Simulation summary

Within HSE06, Tutton salt Rb$_{2}$Mn(SeO$_{4}$)$_{2}$·6H$_{2}$O is found to have a highest Mn on-site moment magnitude within atom-centered spheres of 4.28 μ_B.

Within HSE06, tetragonal Ba1 Cu4 O17 P4 Ti1 (P42$_{1}$2) is found to have a highest Cu on-site moment magnitude within atom-centered spheres of 0.77 μ_B. As measured, Ba1 Cu4 O17 P4 Ti1 (P4212) has an ordered moment of 0.8 μB (for Cu, on each Cu site, at 1.5 K, by neutron diffraction, on a powder).

orthorhombic copper cobalt plutonium oxide CuCoPu$_{2}$O$_{8}$ (Cmmm) was studied in HSE06, where its highest Co on-site moment magnitude within atom-centered spheres equals 2.53 μ_B, its highest Pu on-site moment magnitude within atom-centered spheres equals 2.00 μ_B, its highest Cu on-site moment magnitude within atom-centered spheres equals 0.74 μ_B and its highest O on-site moment magnitude within atom-centered spheres equals 0.11 μ_B.

Within HSE06, rhombohedral Hg2 Ni1 O6 Po1 (R$\bar{3}$) is found to have a highest Ni on-site moment magnitude within atom-centered spheres of 1.69 μ_B.

monoclinic F6 Mn3 O2 (Pc) was studied in HSE06, where its highest Mn on-site moment magnitude within atom-centered spheres equals 3.39 μ_B.

Within HSE06, orthorhombic strontium chromium oxide Sr$_{9}$Cr$_{5}$O$_{18}$ (Cmc2$_{1}$) is found to have a highest Cr on-site moment magnitude within atom-centered spheres of 2.38 μ_B.

orthorhombic iron indium oxide FeInO$_{3}$ (Pnma) was studied in HSE06, where its highest Fe on-site moment magnitude within atom-centered spheres equals 4.00 μ_B.

Within HSE06, monoclinic Ag3 Cl1 F4 (Cc) is found to have a highest Ag on-site moment magnitude within atom-centered spheres of 0.54 μ_B, a highest F on-site moment magnitude within atom-centered spheres of 0.15 μ_B and a highest Cl on-site moment magnitude within atom-centered spheres of 0.15 μ_B.

triclinic Cs2 N4 Ni1 O12 (P$\bar{1}$) was studied in HSE06, where its highest Ni on-site moment magnitude within atom-centered spheres equals 1.71 μ_B.

Within HSE06, KNiIrF6 (Imma) is found to have a highest Ni on-site moment magnitude within atom-centered spheres of 1.74 μ_B.

Ce3CmZr4O14 (R-3m) was studied in HSE06, where its magnitude of the largest Cm magnetic moment within an atomic sphere equals 6.40 μ_B and its highest Ce on-site moment magnitude within atom-centered spheres equals 0.94 μ_B.

Within HSE06, monoclinic sodium tungsten oxide Na$_{5}$WO$_{6}$ (C2/m) is found to have a highest O on-site moment magnitude within atom-centered spheres of 0.27 μ_B.